{"formula": "Y2NBi", "sg": "P4/nmm", "case": "(110)-plane biaxial strain: +1%", "xc": "r²SCAN", "mean atomic volume [A^3/atom]": 24}
{"formula": "Cs2As2P", "sg": "Fmmm", "xc": "PET-OMat-S (machine-learned potential)", "mean atomic volume [A^3/atom]": 41}
{"formula": "HfZr4N6", "sg": "Cmcm", "xc": "r²SCAN", "mean atomic volume [A^3/atom]": 12}
{"formula": "LiAgO", "sg": "F-43m", "xc": "rSCAN", "mean atomic volume [A^3/atom]": 13}
{"formula": "Sc2Pd3Si5", "sg": "Ibam", "xc": "r²SCAN", "mean atomic volume [A^3/atom]": 16}
{"formula": "La2NdAg", "sg": "I4/mmm", "xc": "PET-OMat-S (machine-learned potential)", "mean atomic volume [A^3/atom]": 32}
{"formula": "ScTa5", "sg": "Cmmm", "xc": "r²SCAN", "mean atomic volume [A^3/atom]": 19}
{"formula": "CoIn2", "sg": "Fddd", "case": "at 5 GPa", "xc": "HSE", "mean atomic volume [A^3/atom]": 17, "experiment": "CoIn2 (Fddd) at ambient pressure: volume = 18.46 Å³/atom (diffraction)"}
{"formula": "Ba13Ca2", "sg": "P-1", "xc": "r²SCAN", "mean atomic volume [A^3/atom]": 63}
{"formula": "Mg3As2", "sg": "I-42d", "xc": "r2SCAN+rVV10", "mean atomic volume [A^3/atom]": 24, "experiment": "Mg3As2 (Pn-3m): volume = 22.70 Å³/atom (diffraction)"}
{"formula": "Nd4HgS2", "sg": "R-3m", "xc": "r²SCAN", "mean atomic volume [A^3/atom]": 28}
{"formula": "MgInO2", "sg": "P4_2/mmc", "xc": "r²SCAN", "mean atomic volume [A^3/atom]": 14}
{"formula": "Cs2HgClBr3", "sg": "Immm", "case": "(100)-plane biaxial strain: +1%", "xc": "PET-OMAD-S (machine-learned potential)", "mean atomic volume [A^3/atom]": 38}
{"formula": "AgGe2Te3", "sg": "Immm", "xc": "r2SCAN+rVV10", "mean atomic volume [A^3/atom]": 25}
{"formula": "Sr2BiI", "sg": "R-3m", "xc": "r2SCAN+rVV10", "mean atomic volume [A^3/atom]": 40}
{"formula": "Pb4Sn4SeS5Te2", "sg": "Fmm2", "xc": "GGA-PBEsol", "mean atomic volume [A^3/atom]": 27}